Computed values

We ran r2SCAN on the Pt$_{Mg}^{0}$ defect in MgHfPtPd in F-43m (supercell size: 32 atoms) and found that its mean outward relaxation of the nearest neighbours around the defect is 0.094 angstrom and its maximum host-atom displacement is 0.116 angstrom.
When Hf$_{3}$RuPd$_{2}$ in P4/mmm is calculated with LDA (remark: doubtful: it includes the strain energy of another functional's geometry), the formation energy from the elements is -0.69 eV per atom.
When nitrogen (N) in P6$_{3}$/mmc (ε_[11-20] = +4.5%, uniaxial) is calculated with rev-vdW-DF2, the computed direct gap E$_{g}$,dir is 6.917 eV. In the lab, N2 (Pa-3) shows an optical gap of 8.5 eV (film, 6 K, VUV absorption).
We ran r2SCAN+U on Mg$_{4}$MnO$_{5}$ in I4/m and found that its density is 3.98 g/cm^3 and its formation energy ΔE$_{cp}$ relative to the most competing phases is 18 meV atom⁻¹.
When LiMg$_{4}$HgSi in P4/mmm (wavelength: 200, thickness: 10) is calculated with r2SCAN, the b* color value (+ yellow, − blue) is -7, the CIE 1976 a,b chroma is 8, the integrated solar absorptance A$_{sol}$ of an optically flat surface is 46 %, the T$_{vis}$ (daylight, 10 nm thick film) is 17 %, the width of the spectral range with hyperbolic behavior is 0.00 eV and the variation of reflectance R with polarisation at 200 nm is 3 points.
When LaSiO in P-3m1 is calculated with r2SCAN, the bulk modulus K is 84 GPa.
We ran rMS-RPBEl on CaYRh$_{2}$ in Fm-3m and found that its computed energy band gap is 0.00 eV.
We ran revTPSS on Ni$_{3}$Pb in Pm-3m and found that its volume is 13.0 A^3/atom.
When As$_{2}$P in C2/m is calculated with r2SCAN+rVV10 shifted to the HSE06 gap, the computed absorption edge offset above E$_{g}$ is 0.39 eV, the photon energy hν at the 10 per micron onset of direct absorption is 2.43 eV, the direct contribution to the absorption coefficient at 589 nm is 5.9 per μm and the limiting efficiency of a 0.5-micrometre-thick solar cell based on the direct absorption spectrum is 20.1 %.
We ran r2SCAN on Mg$_{2}$RuGa$_{6}$ in P-3m1 and found that its magnitude of e²qQ/h at the Ru site is 62.0 MHz, its highest-frequency Ru NQR line is 18.6 MHz, its zz component of the Ga electric-field-gradient tensor in its principal axis system is -7.06 ×10²¹ V/m², its asymmetry parameter of the electric field gradient at Ga is 0.63, its magnitude of e²qQ/h at the Ga site is 29.2 MHz and its highest-frequency Ga NQR line is 15.5 MHz.
We ran r2SCAN+rVV10 on a learned potential's paths on interstitial Ag (Ag$_{i}$) diffusion in wurtzite-stannite Ag$_{2}$HgSnSe$_{4}$ (path: the easiest) and found that its activation barrier for hopping is 0.19 eV.
When Cu$_{6}$TaNbTe$_{8}$ in P-4m2 is calculated with r2SCAN with spin–orbit coupling, the valence-band spin splitting is 0.00 meV, the SOC-induced conduction-band spin splitting is 0.00 meV and the k-linear conduction-band spin-splitting coefficient is 0.08 eV Å.